Simulation summary

We ran r2SCAN+rVV10 with HSE06 band edges on monolayer GaSe on Rh(110) (remark: this method failed a lab check: a barrier's change between two contacts, against spectra) and found that its electron barrier is 1.007 eV and its hole barrier is 1.981 eV.
When the (110) surface of TiVWMn in F-43m (6.4 Å film) is calculated with r²SCAN, the surface energy is 2.89 J/m2.
When triclinic BaFe(SeO₄)₂ in P1̄ is calculated with r2SCAN+U, the bulk modulus is 53 GPa.
When trigonal Ac₃Mg₂TaO₉ in P3̄m1 is calculated with HSE06, the calculated least direct gap is 4.87 eV, the calculated band gap with spin-orbit coupling is 4.77 eV and the calculated least direct gap with spin-orbit coupling is 4.77 eV.
We ran r²SCAN on tetragonal CaCu₂Al₂ in P4/nmm and found that its reflectance (450 nm) is 65 %, its reflectance (550 nm) is 71 %, its reflectance (633 nm) is 75 % and its reflectance (650 nm) is 74 %.
When monoclinic C₃H₆NSb in C2/c (at 2 GPa) is calculated with r2SCAN+D3(BJ), the lattice constant a is 10.47 Å, the lattice constant b is 5.981 Å, the lattice constant c is 15.32 Å, the density is 2.624 g/cm³, the mean distance to the nearest neighbour is 1.194 Å and the shortest distance from H to its first shell of neighbours is 1.084 Å. In experiments on C3H6NSb (C2/c), a = 11.313, b = 6.175, c = 16.701 Å (single crystal, 173 K, single-crystal X-ray diffraction, on the paper's own axes).
When a (100)-oriented tetragonal Ag₂GaBO₄ surface in I4̄ (9.7 Å film) is calculated with HSE06, the surface energy is 1.07 J/m2.
We ran r²SCAN on monoclinic zirconium(IV) fluoride and found that its mean electron mass is 1.40 m_e.
We ran GW (G0W0 from r2SCAN) on Mg3[BPO4(OH)3]2·6H2O in P-1 and found that its calculated least direct gap is 9.20 eV, its quasiparticle weight at valence top is 0.82 and its quasiparticle weight at conduction bottom is 0.88.
When tetragonal CaNi₂Sn₂ in I4/mmm is calculated with r²SCAN, the nearest neighbours (Ni–Sn) is 2.49 Å and the nearest neighbours (Ca–Sn) is 3.41 Å.
When La2YO3 in P-3m1 is calculated with r²SCAN, the density is 7.19 g/cm³, the energy above competing phases is 66 meV/atom, the cohesive energy is 6.49 eV/atom and the states at Fermi level is 0.48 per eV per atom.
When neutral Mo(Ti) (site 3 of 4) in trigonal Ti₂MoC₂Si in P3m1 (48-atom cell, from the pure elements) is calculated with GAM (remark: doubtful: it includes the strain energy of another functional's geometry), the defect formation energy is 1.16 eV.